Computed values

Formula & Symmetry & System & Functional & Remark & Result & observed \\
\hline
C$_{3}$H$_{4}$KN$_{7}$O & P2$_{1}$, monoclinic & - & r2SCAN+rVV10 & - & bulk modulus divided by modulus of rigidity 2.07; v$_{l}$ 4.54 km s⁻¹; shear sound velocity 2.46 km s⁻¹; mean sound speed 2.75 km s⁻¹; Debye characteristic temperature 373 K; lower limit of lattice thermal conductivity 1.1 W/(m K) & - \\
La2Fe2O3S2 & I4/mmm & at 300 K & r2SCAN meta-GGA & - & single-grain lattice thermal conductivity κ$_{l}$ (a axis, 100 nm grain) 4.0 W/(m K); b-axis lattice thermal conductivity of a single 100 nm grain 4.0 W/(m K); c-axis κ$_{ph}$ within one 100 nm crystallite 0.94 W/(m K) & - \\
WSiO$_{5}$ & C2/c, monoclinic & - & HSE06 hybrid DFT & without LO-TO splitting & highest Γ-point phonon frequency 1127 cm^-1 & - \\
β-BaO$_{2}$H$_{2}$(001)/hexagonal ZnO(10$\bar{1}$0) & - & - & r2SCAN+rVV10 with HSE06 band edges & - & valence band offset ΔE$_{v}$ (positive if lower in ZnO) -1.13 eV; conduction band offset ΔE$_{c}$ (positive if lower in ZnO) 2.82 eV & - \\
Fm-3m Pb(110) on I23 Bi12GeO20(110) & - & - & r2SCAN+rVV10 with HSE06 band edges & this method failed a lab check: a barrier's change between two metals on one substrate & barrier height Φ$_{Bp}$ 2.59 eV & - \\
ZrInAl2 & I-4m2 & - & r2SCAN meta-GGA & - & density of states within about 0.2 eV of the Fermi energy 0.304 states/eV per atom; average Fermi velocity 6.839 10⁵ m/s & - \\
xenon & P6$_{3}$/mmc, hexagonal & at 2 gigapascals & GLLB-SC & - & calculated bandgap 9.93 eV & Xe (fcc, Fm-3m) at ambient pressure: band gap = 9.3 eV \\
rubidium lithium lead chloride RbLiPbCl$_{6}$ & P312, trigonal & neutral Kr at an interstitial site, cell size N$_{atoms}$ = 27 & HSE06 hybrid DFT & - & calculated width of the largest electronic gap close to E$_{F}$ 4.240 eV; calculated electronic gap between occupied and empty levels 2.917 eV & - \\
chalcopyrite silver thiogallate & - & - & SCAN & - & heat of formation -0.60 eV per atom & formation enthalpy = -302.8 kJ/mol (298 K, EMF) \\
C & Fd-3m & Au migration by the interstitial mechanism, diamond-cubic, charge +1 & r2SCAN meta-GGA & - & migration energy (E$_{m}$) for three-dimensional transport 5.06 eV & - \\
chromium arsenide Cr$_{2}$As$_{3}$ & C2/m, monoclinic & - & r2SCAN meta-GGA & - & bulk modulus K 85 GPa & - \\
hexagonal potassium bismuthide & P6$_{3}$/mmc, hexagonal & at 4 gigapascals & r2SCAN meta-GGA & - & average volume per atom 36.5 Å^3/atom & K3Bi (P63/mmc) at ambient pressure: volume = 45.17 Å³/atom (diffraction) \\
SmCoH6 & R-3m & - & r2SCAN meta-GGA & - & m$_{h}$* (ab plane) 4.9 m_e; hole effective mass along c 5.1 m_e & - \\
CeCo4B & No. 191 & - & r2SCAN meta-GGA & - & number of electrons in occupied 2p states per B atom 2.6; mean energy of the filled boron 2p states measured from the Fermi level -4.13 eV & - \\
Fe-Pd-Pt compound Fe$_{2}$PdPt & Cmmm, orthorhombic & - & r2SCAN meta-GGA & - & N(E$_{F}$) including spin-orbit coupling 0.60 per eV per atom & - \\
Y$_{3}$CuGeSe$_{7}$ & P6$_{3}$, hexagonal & free carriers (electrons) & r2SCAN + SOC & - & 900 K Seebeck coefficient when doped to 1e+18 carriers per cubic centimeter -623 μV K⁻¹; 900 K Seebeck coefficient when doped to 1e+19 carriers per cubic centimeter -425 μV K⁻¹; 900 K Seebeck coefficient when doped to 1e+20 carriers per cubic centimeter -234 μV K⁻¹; 900 K Seebeck coefficient when doped to 1e+21 carriers per cubic centimeter -71 μV K⁻¹ & - \\